Compound, Symmetry, System, Method, Remark, Result, observed
NdY2O4Cl, P4/mmm, -, BEEF-vdW, -, maximum local spin moment 2.856 μ_B, -
AuZn2, Fm-3m, -, HSE06, doubtful: it includes the strain energy of another functional's geometry, formation energy -0.1 eV atom⁻¹, -
Li₂CN₂, No. 139, -, r²SCAN, -, nearest-neighbour bond length d(C–N) 1.23 angstrom; nearest-neighbour bond length d(Li–N) 2.06 angstrom, -
intermetallic La₃CuSn₃, No. 12, -, r²SCAN, -, ρλ along the worst axis 74.7 ×10⁻¹⁶ Ω m², -
chalcostibite CuSbS2, Pnma, "+3.6% uniaxial strain along [100], other dimensions held", HSE06, -, lowest optical phonon frequency at Γ (imaginary shown as negative) 36.90 cm^-1, -
beryllium mercury lead arsenide (BeHgPb₂As₄), No. 121, using the BeHgSn₂As₄ cell parameters, r²SCAN, -, lowest optical phonon frequency at Γ (imaginary shown as negative) 32.98 cm^-1, -
Pd5Si, R32, -, r2SCAN+SOC, -, "near-Fermi-level density of states (DOS, window half-width ≈ 0.2 eV) 0.628 states/eV per atom", -
intermetallic W₄Rh₅Cu, No. 47, -, r²SCAN, -, ρλ along the worst axis 16.1 ×10⁻¹⁶ Ω m², -
Ca₂V(PO₄)(P₂O₇), No. 14, -, r2SCAN+U, without LO-TO splitting, highest-frequency Γ mode without LO–TO splitting 1234 cm^-1, -
FrAuBr₂Cl, No. 139, -, r2SCAN+rVV10, -, formation energy -1.1 eV atom⁻¹, -
TlMgIO₆, No. 149, -, r2SCAN shifted to the HSE06 gap, -, calculated onset energy in excess of the band gap Eg 0.40 eV; direct absorption edge (α = 10 μm⁻¹) 3.66 eV; direct-transition absorption coefficient α(589 nm) 0.00 per μm; theoretical maximum power conversion efficiency of a 0.5 μm thick solar cell from direct absorption 11.8 %, -
Fm-3m NdSe(100) on P-6m2 InSe(0001), -, -, r2SCAN+rVV10, -, shortest nearest-neighbor distance across the interface 2.87 angstrom; interfacial dipole energy -2.15 eV, -
Hf2InC MAX phase, P63/mmc, at 4 GPa, PBEsol, -, resistivity ρ at 300 K 11 micro-ohm cm, "Hf2InC (P63/mmc) at ambient pressure: resistivity 20 μΩ cm (polycrystal, 295 K)"
scandium indium oxide (Sc₄In₂O₉), No. 165, "Sc vacancy, 4d (1/3, 2/3, z) with z = 0.31", r2SCAN with HSE06 band edges, -, unpaired electron count at charge +3 0.00; unpaired electron count at charge +2 1; unpaired electron count at charge +1 2; unpaired electron count at charge -2 1; unpaired electron count at charge -3 0.00, -
intermetallic Ti₆CuGa, No. 115, -, r²SCAN, -, crystal density 5.53 g/cm3; decomposition energy (negative if stable) 24 meV per atom; cohesive energy per atom 4.55 eV atom⁻¹; electronic density of states at the Fermi level N(EF) 0.94 per eV per atom, -
CaZrO₃(100)/Mo(110), -, -, r2SCAN+rVV10, this method missed its lab check, ion-clamped dielectric constant of the film perpendicular to its plane 4.32, -
intermetallic AgGaAl, No. 156, -, r²SCAN, -, interband ε2 at 0.5 eV 109; interband ε2 at 0.75 eV 79; interband ε2 at 1 eV 76; interband ε2 at 1.25 eV 62; interband ε2 at 1.5 eV 36; interband ε2 at 2 eV 25, -
cesium aluminum chloride (CsAlCl₄), No. 62, -, r2SCAN+rVV10 and r2SCAN, -, ν of the strongest IR band 482 cm^-1; IR intensity of the most intense mode 284 km/mol; IR intensity summed over all modes 989 km/mol; maximum polar LO phonon wavenumber 537 cm^-1, -
intermetallic La₂ZnAl₃, No. 166, -, HISS, -, calculated band gap 0.0 eV, -
intermetallic RuGa₃, No. 136, holes, HSE06 + SOC, -, Seebeck coefficient at 900 K and a carrier concentration of 1e+18 cm⁻³ 420 uV/K; Seebeck coefficient at 900 K and a carrier concentration of 1e+19 cm⁻³ 440 uV/K; Seebeck coefficient at 900 K and a carrier concentration of 1e+20 cm⁻³ 258 uV/K; Seebeck coefficient at 900 K and a carrier concentration of 1e+21 cm⁻³ 121 uV/K, -
P-4m2 Ga2AsP(100) [zincblende (110)] on F-43m BeS(110), -, -, r2SCAN+rVV10 with HSE06 band edges, -, valence-band offset (Ga₂AsP minus BeS) 1.90 eV; conduction-band offset (Ga₂AsP minus BeS) -0.41 eV, -
intermetallic MoNiPt₂, No. 47, -, r²SCAN, -, unscreened free-electron (Drude) plasma energy 6.10 eV; lowest unscreened intraband plasma energy over electric-field directions 5.02 eV; lowest bulk plasmon energy 19.56 eV; plasmonic figure of merit −ε′/ε″ at 633 nm 0.05; solar absorptance of an opaque sample 31 %; T_lum (film thickness 10 nm) 8 %, -
intermetallic V₄Mo₃Tc, No. 166, (11-23) surface plane, r²SCAN, -, surface energy 3.3 J/m², -
BaW₂TeO₉, No. 4, -, GW (G0W0@r2SCAN), -, calculated smallest valence-to-conduction band separation at the same k-point 5.40 eV; VBM quasiparticle weight Z 0.77; CBM quasiparticle weight Z 0.80; calculated band-gap energy (incl. SOC) 5.20 eV; calculated Eg^dir (with SOC) 5.33 eV, -
bilayer with ScOBr on top of W₀.₇₅Mo₀.₂₅S₂, -, -, r2SCAN+rVV10, -, interlayer adhesion energy 12.6 meV Å⁻²; vertical distance between the layers 3.47 angstrom; interface dipole potential step -0.0617 eV, -
indium hafnium sulfide (InHf₄S₇), No. 166, -, r²SCAN, -, crystal density 6.47 g/cm3; decomposition energy (negative if stable) 79 meV per atom; cohesive energy per atom 5.60 eV atom⁻¹; electronic density of states at the Fermi level N(EF) 0.32 per eV per atom, -
ordered In₀.₅Ga₀.₅VO₃, No. 12, -, "PET-OMat, harmonic, on a structure that the potential relaxed and DFT didn't", -, "wavenumber of the lowest-lying q = 0 optical phonon computed with an ML potential (negative for an unstable mode) 64 cm^-1; maximum phonon frequency at Γ from a machine-learned interatomic potential (no NAC) 688 cm^-1; lowest phonon frequency at cell-doubling wavevectors from a machine-learning potential (negative if imaginary) 33 cm^-1; largest imaginary phonon frequency from a machine-learning potential (given as negative, 0 if none) 0 cm^-1; highest phonon frequency from a machine-learned interatomic potential 688 cm^-1; ⟨ωph⟩ (ML potential) 357 cm^-1", -
InVO4, I41/amd, -, HSE06, -, calculated smallest valence-to-conduction band separation at the same k-point 4.16 eV, -
gadolinium neptunium chloride (GdNpCl₆), No. 5, -, r2SCAN+rVV10, -, mean Bader charge on gadolinium atoms 2.10 e; mean Bader charge on neptunium atoms 2.10 e; mean Bader charge on chlorine atoms -0.70 e, -
chalcopyrite MgSiP₂, -, "As atom occupying a Si lattice site, in the growth environment that most promotes this defect", r2SCAN with HSE06 band edges, -, defect formation energy at the valence band maximum (q = +1) 0.00 eV; defect formation energy at the valence band maximum (q = 0) 1.65 eV; defect formation energy at the valence band maximum (q = -1) 3.70 eV, -
intermetallic Y₃Co₂, No. 58, -, r²SCAN, -, ρλ along the worst axis 66.8 ×10⁻¹⁶ Ω m²; current spin polarisation P -35 %, -
europium iron garnet (Eu₃Fe₅O₁₂), -, -, LDA, -, Eu spin magnetic moment ms 6.15 μ_B; Fe spin magnetic moment ms 2.83 μ_B, -